- B8O [Cm]: r2SCAN refractive indices for light polarised (at θ = 18° from z and φ = 180° from x) 2.500, refractive indices for light polarised (along b) 2.528, refractive indices for light polarised (at θ = 72° from z and φ = 0° from x) 2.531
- In2SnSe5 [P1]: r2SCAN refractive indices for light polarised (at θ = 65° from z and φ = 96° from x) 2.334, refractive indices for light polarised (at θ = 32° from z and φ = −124° from x) 2.620, refractive indices for light polarised (at θ = 72° from z and φ = −3° from x) 2.753
- AlAsO4 [I-4]: r2SCAN refractive indices for light polarised (across c) 1.513, refractive indices for light polarised (along c) 1.520; vs lab value: AlAsO4 (P3121): refractive index = 1.591 (at 589 nm, in the basal plane); AlAsO4 (alloy, P42/mnm): refractive index = 1.95 (at 589 nm, along c)
- ZnAgPS4 [Pna21]: r2SCAN refractive indices for light polarised (along a) 2.369, refractive indices for light polarised (along b) 2.433, refractive indices for light polarised (along c) 2.427
- Zn3Ca4F14 [P-62m]: r2SCAN refractive indices for light polarised (across c) 1.543, refractive indices for light polarised (along c) 1.533
- C4H12BKO12Sr [P1]: r2SCAN refractive indices for light polarised (at θ = 88° from z and φ = 56° from x) 1.508, refractive indices for light polarised (at θ = 87° from z and φ = 147° from x) 1.572, refractive indices for light polarised (at θ = 4° from z and φ = −73° from x) 1.593
- AgMg2InS4 [Cm]: r2SCAN refractive indices for light polarised (at θ = 60° from z and φ = 0° from x) 2.216, refractive indices for light polarised (along b) 2.233, refractive indices for light polarised (at θ = 30° from z and φ = 180° from x) 2.235
- HgOHF [P212121]: r2SCAN refractive indices for light polarised (along a) 1.807, refractive indices for light polarised (along b) 1.781, refractive indices for light polarised (along c) 1.960
- ZnHgS2 [P-4m2]: r2SCAN refractive indices for light polarised (across c) 2.661, refractive indices for light polarised (along c) 2.667
- Al2Ga3P3S3 [Pmm2]: r2SCAN refractive indices for light polarised (along a) 2.610, refractive indices for light polarised (along b) 2.493, refractive indices for light polarised (along c) 2.574
- Be2MgTe3 [Cc]: r2SCAN and r2SCAN+rVV10 refractive indices for light polarised (along b) 2.507
- Tl3SbS3 [R3m]: r2SCAN and r2SCAN+rVV10 refractive indices for light polarised (across c) 3.090, refractive indices for light polarised (along c) 2.860
- Zr3SiO8 [I-42m]: r2SCAN refractive indices for light polarised (across c) 2.172, refractive indices for light polarised (along c) 2.102
- Mg2SeS [I-42d]: r2SCAN refractive indices for light polarised (across c) 2.003, refractive indices for light polarised (along c) 2.005
- Ba3GeO5 [R3m]: r2SCAN refractive indices for light polarised (across c) 1.841, refractive indices for light polarised (along c) 1.828; vs lab value: Ba3GeO5 (tetragonal): refractive index = 1.9 (at 589 nm, least principal value)
- cristobalite-type BAsO4 [I-4]: r2SCAN refractive indices for light polarised (across c) 1.684, refractive indices for light polarised (along c) 1.700; vs lab value: refractive index = 1.681 (at 589 nm, in the basal plane), refractive index = 1.69 (at 589 nm, along c)
- chalcopyrite MgSiP2 [I-42d]: r2SCAN refractive indices for light polarised (across c) 2.760, refractive indices for light polarised (along c) 2.815
- ZnMgSeS [P3m1]: r2SCAN refractive indices for light polarised (across c) 2.235, refractive indices for light polarised (along c) 2.184
- HIO3 [P212121]: r2SCAN refractive indices for light polarised (along a) 1.924, refractive indices for light polarised (along b) 2.096, refractive indices for light polarised (along c) 2.038; vs lab value: refractive index = 1.98 (α, at 633 nm), refractive index = 1.96 (α, single crystal, at 633 nm, along c)
- MgAs2 [I4122]: r2SCAN refractive indices for light polarised (across c) 3.012, refractive indices for light polarised (along c) 3.140
- ScGeTaO6 [P42nm]: r2SCAN refractive indices for light polarised (across c) 2.109, refractive indices for light polarised (along c) 2.219
- BeMgTe2 [I-42d]: r2SCAN and r2SCAN+rVV10 refractive indices for light polarised (across c) 2.447, refractive indices for light polarised (along c) 2.431
- Ga2S3 [Cm]: r2SCAN and r2SCAN+rVV10 refractive indices for light polarised (at θ = 82° from z and φ = 180° from x) 2.143, refractive indices for light polarised (at θ = 8° from z and φ = 0° from x) 2.244, refractive indices for light polarised (along b) 2.269
- C6H15BrN3NaO3 [P31c]: r2SCAN refractive indices for light polarised (across c) 1.650, refractive indices for light polarised (along c) 1.618
- CaWO4 [Cmc21]: r2SCAN refractive indices for light polarised (along a) 2.276, refractive indices for light polarised (along b) 2.120, refractive indices for light polarised (along c) 2.120; vs lab value: CaWO4 (scheelite, I41/a): refractive index = 1.92 (at 589 nm, in the basal plane, natural mineral), refractive index = 1.94 (at 589 nm, along c)
- SrS3O9 [P21]: r2SCAN refractive indices for light polarised (along b) 1.542, refractive indices for light polarised (at θ = 39° from z and φ = 180° from x) 1.582, refractive indices for light polarised (at θ = 51° from z and φ = 0° from x) 1.610
- BaGeSe2 [Pmc21]: r2SCAN and r2SCAN+rVV10 refractive indices for light polarised (along a) 3.265, refractive indices for light polarised (along b) 2.709, refractive indices for light polarised (along c) 2.659
- Al2CTe [I-42d]: r2SCAN refractive indices for light polarised (across c) 2.939, refractive indices for light polarised (along c) 2.800
- GaAgP2S6 [C2]: r2SCAN and r2SCAN+rVV10 refractive indices for light polarised (at θ = 1° from z and φ = 0° from x) 2.126, refractive indices for light polarised (along a) 2.755, refractive indices for light polarised (along b) 2.756
- BeAg2SiTe4 [I-4]: r2SCAN and r2SCAN+rVV10 refractive indices for light polarised (across c) 3.022, refractive indices for light polarised (along c) 2.991